According to HSE06, Hf2Pd3Au4 in C2/m (+2.4% uniaxial strain along [010], other dimensions held) has a computed band-gap energy of 0.0 eV. According to r²SCAN, KCrZrS<sub>4</sub> in #6 has a computed band-gap energy of 1.5 eV. According to r²SCAN, In<sub>11</sub>S<sub>16</sub> in #115 has a computed band-gap energy of 0.0 eV. According to HSE06, MnZr<sub>5</sub>N<sub>6</sub> in #12 has a computed band-gap energy of 0.0 eV. According to r²SCAN, ReFeP in #62 has a computed band-gap energy of 0.0 eV. When SnO (P4/nmm) is measured, the band gap is 0.7 eV. According to HSE06, SnO in #87 has a computed band-gap energy of 1.5 eV. At the r²SCAN level, TiCl<sub>2</sub>F<sub>2</sub> in #88 shows a computed band-gap energy of 2.8 eV. At the HSE06 level, Li<sub>4</sub>NH in #88 shows a computed band-gap energy of 3.0 eV. According to LDA, pyrite-type SiAs<sub>2</sub> in #205 has a computed band-gap energy of 0.0 eV. At the evGW0@PBEsol level, CsRbLi<sub>2</sub>Hg<sub>2</sub>Se<sub>4</sub> in #35 shows a computed band-gap energy of 3.4 eV. At the HSE06 level, InGaTe<sub>2</sub> in #156 shows a computed band-gap energy of 1.0 eV. According to HSE06, a random mixed crystal of Ca<sub>0.875</sub>Sr<sub>0.125</sub>V<sub>4</sub>O<sub>9</sub> in #85 has a computed band-gap energy of 4.0 eV.